Simulation summary

Task: estimate the r2SCAN result for Sc3CO2 [Immm].
Answer: least plasma energy over polarisations 4.65 eV, ratio of the second-greatest to the greatest of the three principal plasma energies 0.90, share of sunlight that a flat surface absorbs 48 %, transmittance of daylight through a film 200 nm thick 8 %, plasmonic quality −ε1/ε2 at 555 nm 0.00 and reflectance at 555 nm 16 %

Task: estimate the r2SCAN+U result for Sr4FePtO8 [Cmmm].
Answer: mean on site force constant (Sr) 104 N/m, mean on site force constant (Fe) 253 N/m, mean on site force constant (Pt) 662 N/m and mean on site force constant (O) 140 N/m

Task: estimate the r2SCAN+rVV10 with HSE06 band edges result for V_{Te} in monoclinic HgCu2SiTe3S [No. 8] (at (0.64, 0, 0.19), Wyckoff 2a).
Answer: transition level above valence band (0/-1) 0.57 eV and transition level below conduction band (0/-1) 0.22 eV

Q: What does r2SCAN give for monoclinic Cs2TeF7 [No. 15]?
A: The electron mass (along b) is 7.8 m_e, the electron mass (at 11° from a) is 13 m_e and the electron mass (at 11° from the normal to the ab plane) is 26 m_e.

Task: estimate the r2SCAN with HSE06 band edges result for H_{i} in monoclinic TiBa2OF6 [No. 9] (at the allowed chemical potentials that minimize its formation energy) (remark: further charges may be stable).
Answer: formation energy with Fermi level at valence band top (charge +1) -3.46 eV, formation energy with Fermi level at valence band top (charge 0) 0.55 eV and formation energy with Fermi level at valence band top (charge -1) 7.27 eV

Q: What does revTPSS give for tetragonal AgCo2Tm5 [No. 140]?
A: The volume is 21.6 Å³ per atom.

Q: What does HSE06 give for monoclinic SnAlCsF6 [No. 8]?
A: The computed least direct gap is 6.29 eV, the computed band gap with spin-orbit coupling is 5.69 eV and the computed least direct gap with spin-orbit coupling is 6.23 eV.

Q: What does HSE06 give for the (Y_{Al} + Zn_{Al}) complex in wurtzite AlN?
A: The binding energy (positive if they attract) (Fermi level at the valence band's top) is 0.15 eV, the binding energy (positive if they attract) (Fermi level at mid-gap) is 0.04 eV, the binding energy (positive if they attract) (Fermi level at the conduction band's bottom) is 0.04 eV and the binding energy (positive if they attract) (between neutral defects) is 0.22 eV.

Task: estimate the r2SCAN+rVV10 with HSE06 band edges result for Ge on As's site in CsAsSe2 [Pbca] (in the growth that favours it most).
Answer: formation energy with Fermi level in mid gap 0.84 eV

Task: estimate the r2SCAN result for LaSF [P4/nmm].
Answer: volume 19.1 Å³ per atom
Experiment gives it a volume of 19.09 Å³/atom (diffraction).

Q: What does r2SCAN give for orthorhombic Nb4PtSr23O32 [No. 38]?
A: The formation energy is -2.91 eV per atom.

Task: estimate the PBE+U result for orthorhombic Cr4Er2Sr2O11 [No. 65].
Answer: formation energy -2.88 eV per atom